HfMn2Se4 (space group No. 91) | r2SCAN meta-GGA | V/N 24.0 Å³ per atom
hexagonal BeO(11-20)/tetragonal MgF2(100) heterointerface | r2SCAN+rVV10 with HSE06 band edges | VBO (BeO relative to MgF2) 2.48 eV | CBO (BeO relative to MgF2) 2.45 eV
tetragonal CuInTe2(001)/hexagonal MoTe2(0001) heterointerface | r2SCAN+rVV10 with HSE06 band edges | VBO (CuInTe2 relative to MoTe2) -0.401 eV | CBO (CuInTe2 relative to MoTe2) -0.778 eV
P14SnZn (space group No. 62), Sn-119 Moessbauer spectrometry | r2SCAN meta-GGA | isomer shift (IS) at the Sn site relative to CaSnO3 or SnO2 3.30 mm/s | Sn Mössbauer ΔEQ 1.64 mm/s | EFG tensor eigenvalue Vzz for Sn -19.7 ×10²¹ V/m² | (Vxx − Vyy)/Vzz at the Sn site 0.19
MgN2Zr (space group No. 141), nitrogen vacancy | HSE06 hybrid DFT (remark: further charges may be stable) | (2+/3+) charge transition level above the VBM 0.74 eV | (2+/3+) charge transition level below the CBM 0.86 eV | (+/2+) charge transition level above the VBM 1.42 eV | (+/2+) charge transition level below the CBM 0.18 eV | (0/+) charge transition level above the VBM 1.60 eV | (0/+) charge transition level below the CBM 0.00 eV
Dy3AgGeS7 (space group P63), Fe on Dy's site, in the growth that favours it most | r2SCAN with HSE06 band edges | energy of defect formation with the Fermi level at the gap centre 1.19 eV
BrSbSr2(11-20) surface (space group No. 166), 7.1 Å film | HSE06 hybrid DFT | theoretical band-gap energy 0.87 eV
Ag2In4Ni2Bi3Sb (space group C2) | r2SCAN+rVV10 (remark: doubtful: the cell and its end members may not have kept one structure) | enthalpy of mixing ΔH_mix from the F222 end members AgIn2NiBi2 and AgIn2NiSb2 -3.831 meV per atom
strontium polonide (space group No. 225) | r2SCAN+rVV10 | per-atom electron population of the occupied Po(6p) states 5.4 | occupied Po 6p band center relative to the valence band maximum -1.38 eV
L21 Au2HoIn | r2SCAN meta-GGA (remark: doubtful: the cell isn't fully relaxed) | V/N 21.2 Å³ per atom; vs observed: volume = 20.27 Å³/atom (diffraction)
Mg2S3Sr (space group No. 164) | DFT-LDA | lowest optical phonon frequency at Γ (imaginary shown as negative) 108.5 1/cm | relative permittivity εr (electronic contribution, averaged over directions) 5.567 | long-wavelength index of refraction (isotropic average) 2.360 | birefringence (ne − no) 0.031
B2Ta3 (space group No. 127) | r2SCAN meta-GGA | EFG tensor eigenvalue Vzz for B -0.21 ×10²¹ V/m² | (Vxx − Vyy)/Vzz at the B site 0.97 | abs(CQ) for B 0.201 MHz | B NQR frequency ν_NQR (highest line) 0.115 MHz